First-principles data

Formula; Space group; Case; experimental value; Method; Remark; Result
cubic magnesium oxide (MgO); Fm-3m; -; linear thermal expansion coefficient 14 10⁻⁶/K (ceramic, average), Grüneisen parameter 1.523 (rock salt, 293 K), heat capacity 37.2 J/(mol K) (300 K), standard entropy 6.4 cal/(mol K) (298 K, low-temperature heat capacity); PBEsol; -; "mean linear thermal expansion coefficient at 300 K 10.75 10⁻⁶/K; mean Grüneisen parameter at 300 K 1.574; heat capacity at constant pressure at 300 K 37.70 J/(mol K); entropy at 298.15 K 27.40 J/(mol K)"
rock-salt CsCl; Fm-3m; -; "CsCl (CsCl structure, Pm-3m): Grüneisen parameter 1.98 (low-temperature limit (T to 0 K)); CsCl (CsCl type, Pm-3m): standard entropy 100 J/(mol K) (298 K); CsCl (Pm-3m): linear thermal expansion coefficient 50 10⁻⁶/K (298 K), heat capacity 52.6 J/(mol K) (298 K)"; LDA; -; "mean linear thermal expansion coefficient at 300 K 24.81 10⁻⁶/K; mean Grüneisen parameter at 300 K 1.363; heat capacity at constant pressure at 300 K 50.54 J/(mol K); entropy at 298.15 K 100.10 J/(mol K)"
NaTlO2; R-3m; -; -; PBEsol; -; "lowest optical phonon at the zone centre (negative if imaginary) 133.7 cm⁻¹; mean linear thermal expansion coefficient at 300 K 17.34 10⁻⁶/K; thermal expansion coefficient across the c axis at 300 K 13.10 10⁻⁶/K; thermal expansion coefficient along the c axis at 300 K 25.84 10⁻⁶/K; mean Grüneisen parameter at 300 K 1.568; heat capacity at constant pressure at 300 K 90.00 J/(mol K)"
orthorhombic HfTi2C; Cmmm; -; -; PET-MAD, quasi-harmonic to first order, at constant pressure (on a structure that the potential relaxed and DFT didn't); -; heat capacity at constant pressure at 300 K by a learned potential 82.8 J/(mol K)
beta-NiGa; -; -; -; PBEsol, harmonic; -; "ratio of the lowest phonon gap's upper edge to its lower (1 if there is no gap) by PBEsol 1; zero-point energy by PBEsol 29.0 meV per atom; vibrational entropy at 298 K by PBEsol 69.6 J/(mol K)"
rhombohedral zirconium vanadate (ZrV2O7); R-3; -; -; r2SCAN, harmonic; -; "ratio of the lowest phonon gap's upper edge to its lower (1 if there is no gap) by r2SCAN 1.14; zero-point energy by r2SCAN 72.6 meV per atom; vibrational entropy at 298 K by r2SCAN 215 J/(mol K)"
triclinic Na2Sn2O3; P1; element: Na; -; a learned potential, harmonic, on a structure that the potential relaxed and DFT didn't; -; "ratio of the lowest phonon gap's upper edge to its lower (1 if there is no gap) by a learned potential 1.12; zero-point energy by a learned potential 47.0 meV per atom; vibrational entropy at 298 K by a learned potential 199.5 J/(mol K); mean frequency of Na's vibrations by a learned potential 173 cm⁻¹"
cubic potassium hydride (KH); Fm-3m; -; linear thermal expansion coefficient 36 10⁻⁶/K (295 K, quoted from Handbook of Physical Quantities), heat capacity 38 J/(mol K) (298 K); PET-OMAD-S (machine-learned potential); doubtful; "mean linear thermal expansion coefficient at 300 K 45.07 10⁻⁶/K; mean Grüneisen parameter at 300 K 1.378; heat capacity at constant pressure at 300 K 39.62 J/(mol K); entropy at 298.15 K 52.64 J/(mol K)"
ZrTa; P4/nmm; -; -; PET-OMAD, quasi-harmonic to first order, at constant pressure (on a structure that the potential relaxed and DFT didn't); -; heat capacity at constant pressure at 300 K by a learned potential 49.0 J/(mol K)
tetragonal CuIr; P4/mmm; -; -; PET-OMAD-S (machine-learned potential); -; "mean linear thermal expansion coefficient at 300 K 12.67 10⁻⁶/K; mean Grüneisen parameter at 300 K 2.835; heat capacity at constant pressure at 300 K 49.12 J/(mol K); entropy at 298.15 K 73.22 J/(mol K)"
Y3Pt5Al6; Immm; -; -; a learned potential, quasi-harmonic to first order, at constant pressure, on a structure that the potential relaxed and DFT didn't; -; heat capacity at constant pressure at 300 K by a learned potential 326 J/(mol K)
rhombohedral gadolinium nickelate (GdNiO3); R-3c; -; -; PBEsol, harmonic, at constant volume; -; harmonic heat capacity at 298 K by PBEsol 101.0 J/(mol K)
L12 ZrIr3; Pm-3m; -; -; PBEsol; -; "lowest optical phonon at the zone centre (negative if imaginary) 142.7 cm⁻¹; mean linear thermal expansion coefficient at 300 K 6.543 10⁻⁶/K; mean Grüneisen parameter at 300 K 2.213; heat capacity at constant pressure at 300 K 98.28 J/(mol K); entropy at 298.15 K 137.72 J/(mol K)"
tetragonal TiTaNbC3; I4mm; -; -; PBEsol; -; "lowest optical phonon at the zone centre (negative if imaginary) 165.0 cm⁻¹; mean linear thermal expansion coefficient at 300 K 5.333 10⁻⁶/K; mean Grüneisen parameter at 300 K 1.764; heat capacity at constant pressure at 300 K 109.80 J/(mol K); entropy at 298.15 K 103.26 J/(mol K)"
MgZn2S2Te; P3m1; -; -; PBEsol; -; "mean linear thermal expansion coefficient at 300 K 6.606 10⁻⁶/K; thermal expansion coefficient across the c axis at 300 K 7.638 10⁻⁶/K; thermal expansion coefficient along the c axis at 300 K 4.543 10⁻⁶/K; mean Grüneisen parameter at 300 K 0.714; heat capacity at constant pressure at 300 K 138.36 J/(mol K); entropy at 298.15 K 196.08 J/(mol K)"
layered hexagonal scandium nitride (ScN); -; -; "ScN (Fm-3m): heat capacity 37 J/(mol K), standard entropy 7.1 cal/(mol K) (298 K); ScN (face-centred cubic, Fm-3m): linear thermal expansion coefficient 8.4 10⁻⁶/K (293 to 1343 K)"; PET-OMAD-S (machine-learned potential); -; "mean linear thermal expansion coefficient at 300 K 6.125 10⁻⁶/K; mean Grüneisen parameter at 300 K 1.271; heat capacity at constant pressure at 300 K 37.42 J/(mol K); entropy at 298.15 K 30.42 J/(mol K)"
CaCd3Ge4P8; P-4; -; -; r2SCAN, quasi-harmonic to first order, at constant pressure, with the electrons' part, if any; -; heat capacity at constant pressure at 300 K by r2SCAN 358 J/(mol K)
tetragonal AcRhIn5; P4/mmm; element: In; -; PBEsol, harmonic; -; "ratio of the lowest phonon gap's upper edge to its lower (1 if there is no gap) by PBEsol 1; zero-point energy by PBEsol 19.2 meV per atom; vibrational entropy at 298 K by PBEsol 314.3 J/(mol K); harmonic heat capacity at 298 K by PBEsol 170.8 J/(mol K); mean frequency of In's vibrations by PBEsol 99 cm⁻¹; root-mean-square displacement of In along one axis at 298 K by PBEsol 0.109 Å"
cesium silver indium chloride double perovskite (Cs2AgInCl6); Fm-3m; -; -; PET-OMAD-S (machine-learned potential); -; "lowest optical phonon at the zone centre (negative if imaginary) 37.65 cm⁻¹; mean linear thermal expansion coefficient at 300 K 28.02 10⁻⁶/K; mean Grüneisen parameter at 300 K 1.858; heat capacity at constant pressure at 300 K 253.2 J/(mol K); entropy at 298.15 K 466.0 J/(mol K)"
cubic lithium fluoride (LiF); Fm-3m; -; heat capacity 41.92 J/(mol K) (293 K); PBEsol, quasi-harmonic to first order, at constant pressure; -; heat capacity at constant pressure at 300 K by PBEsol 43.8 J/(mol K)
body-centered cubic potassium (K); -; -; linear thermal expansion coefficient 82.8 10⁻⁶/K (bcc, 293 K), Grüneisen parameter 1.34 (293 K, from expansion), heat capacity 29.6 J/(mol K) (bcc, 298 K), standard entropy 64.18 J/(mol K) (298.15 K); PBEsol; doubtful; "mean linear thermal expansion coefficient at 300 K 62.98 10⁻⁶/K; mean Grüneisen parameter at 300 K 1.191; heat capacity at constant pressure at 300 K 27.05 J/(mol K); entropy at 298.15 K 62.08 J/(mol K)"
hexagonal BaSr2S3; P6_3/mmc; -; -; PET-MAD, harmonic, on a structure that the potential relaxed and DFT didn't; -; "ratio of the lowest phonon gap's upper edge to its lower (1 if there is no gap) by a learned potential 1; zero-point energy by a learned potential 28.0 meV per atom; vibrational entropy at 298 K by a learned potential 214.2 J/(mol K)"
tetragonal InGa2AlP4; I-42m; -; -; PET-OMAD-S (machine-learned potential); -; "lowest optical phonon at the zone centre (negative if imaginary) 79.11 cm⁻¹; mean linear thermal expansion coefficient at 300 K 4.076 10⁻⁶/K; mean Grüneisen parameter at 300 K 0.546; heat capacity at constant pressure at 300 K 175.28 J/(mol K); entropy at 298.15 K 220.64 J/(mol K)"
tetragonal Zr2TaC3; I4/mmm; -; -; PBEsol; -; "lowest optical phonon at the zone centre (negative if imaginary) 163.0 cm⁻¹; mean linear thermal expansion coefficient at 300 K 5.474 10⁻⁶/K; mean Grüneisen parameter at 300 K 1.716; heat capacity at constant pressure at 300 K 113.22 J/(mol K); entropy at 298.15 K 108.96 J/(mol K)"